Pd₄Zn (R-3m) | r²SCAN+rVV10 | shear modulus: 61 GPa | Young's modulus: 165 GPa
Tl₂PbCeI₈ (P2/m) | r²SCAN+rVV10 | energy above hull: 90 meV/atom | cohesive energy: 2.89 eV/atom | density: 5.43 g/cm³ | formation energy with spin-orbit coupling: -0.860 eV/atom
Ca2ScTaO6 (P21/m) | DFT-r2SCAN | mean Bader charge (Ca): 1.60 e | mean Bader charge (Sc): 2.10 e | mean Bader charge (Ta): 2.99 e | mean Bader charge (O): -1.38 e
K3AsS4 (Pnma) | r²SCAN+rVV10 | volume: 27.5 Å³/atom
YSc₆Mg (P-6m2) | DFT-r2SCAN | unscreened plasma energy of free electrons: 2.08 eV | least unscreened plasma energy over polarisations: 1.65 eV | lowest plasmon: 12.04 eV | plasmonic quality −ε1/ε2 at 633 nm: 0.09 | sunlight absorbed by an opaque piece: 43 % | daylight through a 10 nm film: 26 %
Ca₂AlSbO₆ (C2/m) | SevenNet-0+D3(BJ) (machine-learned potential) | lowest optical phonon at the zone centre (negative if imaginary): 66.99 cm⁻¹
wurtzite SiC, C vacancy defect | DFT-HSE06 (remark: further charges may be stable) | zero phonon line (hole capture at charge +1): 1.66 eV | relaxation energy (hole capture at charge +1): 0.44 eV | mean phonon energy (hole capture at charge +1): 73 meV | lower bound on the Huang Rhys factor (hole capture at charge +1): 6.0 | classical barrier to nonradiative capture (hole capture at charge +1): 0.86 eV | emission peak if radiative (hole capture at charge +1): 1.22 eV
Sm₂MnGa₆ (Fm-3m) | DFT-r2SCAN (remark: metallic, and in good metals electrons carry most of the heat) | bulk over shear modulus: 1.69 | longitudinal sound speed: 4.37 km/s | transverse sound speed: 2.51 km/s | mean sound speed: 2.79 km/s | Debye temperature: 311 K | minimum lattice thermal conductivity: 0.73 W/(m K)
Sc3Ru2Si4 (C2/m) | DFT-r2SCAN | permittivity at 633 nm (ε1): 4.1 | permittivity at 633 nm (ε2): 17
ZrMoN (P4/nmm) | DFT-r2SCAN | lowest optical vibration at Γ: 137 cm⁻¹ | highest vibration at Γ, without the longitudinal shift: 555 cm⁻¹
Rb₃YNp₂Se₆ (C2/m) | DFT-HSE06 | computed band gap: 1.67 eV
BaCuSi₂P₃ (P2₁/m) | HSE06 + spin-orbit coupling | undoped carriers of each sign (600 K): 7.3e+14 per cm³ | undoped carriers of each sign (900 K): 5.4e+16 per cm³
BaSrTi₂N₄ (P4mm) | DFT-r2SCAN | strongest Raman line: 808 cm-1 | strongest Raman line percent of area: 28 | strongest Raman line efficiency: 1700 ×10⁻⁹ per cm per sr | total Raman efficiency: 6000 ×10⁻⁹ per cm per sr | mean electronic permittivity: 7.47
La₂Ni₂Zn₃Al (Cm), (010) face, outermost layer La₂Ni₂Zn₃Al, subsurface La₂Ni₂Zn₃Al | DFT-r2SCAN | work function: 3.54 eV
HfPtAu2 (Pmmn) | DFT-r2SCAN | interband ε2 (3 eV): 19 | interband ε2 (5 eV): 12
Ga(SO₄)F (C2/c), (11-1) face, outermost layer O, subsurface S, O and 2 O | DFT-r2SCAN | outer atoms move out from slab middle (O): 0.01 Å
MnCoGe (P-62m) | DFT-r2SCAN | site moments (Mn): 3.55 μB | site moments (Co): 1.35 μB; vs experimental value: MnCoGe (hexagonal Ni2In-type, P63/mmc): ordered moment 2.4 μB (for Mn, NMR), ordered moment 0.4 μB (for Co, NMR)
SrMg₂I₆, Cl incorporated on the I sublattice (next to 2 Mg and 1 Sr) in a sheet, 1/18 substitution | DFT-r2SCAN | substitution energy: -0.92 eV
Hf₃Fe₄Al (R-3m) | LAK | density of states within about 0.2 eV of the Fermi level: 0.542 states/eV per atom
Cmc21 Si2N2O(110) on R-3c LaAlO3(0001) | r²SCAN+rVV10 | work of separation: 2.12 J/m² | shortest distance across: 1.68 Å | interface dipole: 2.80 eV
NHS₇ (Pnma) | r²SCAN+rVV10 | hole mass (along c): 1.9 m_e | hole mass (along a): 3.1 m_e | hole mass (along b): 4.6 m_e
Ta2WMoP4 (P-6m2), neutral Ta vacancy, 32-atom cell | PBEsol+DMFT | largest lasting moment of a d shell in the paramagnet: 0.116 μB | largest instantaneous moment of a d shell: 1.736 μB
BaSrNF (R3m) | DFT-PBEsol | elastic constant C33: 96.26 GPa | elastic constant C44: 5.84 GPa | Poisson's ratio (Hill average): 0.343
Ti₄GaC₂Se (P-6m2) | PET-MAD-S 1.6 (machine-learned potential) | shear modulus (Hill average): 112.2 GPa | Young's modulus (Hill average): 265.6 GPa | elastic constant C11: 273.8 GPa | elastic constant C12: 66.31 GPa | elastic constant C13: 73.70 GPa | elastic constant C33: 285.4 GPa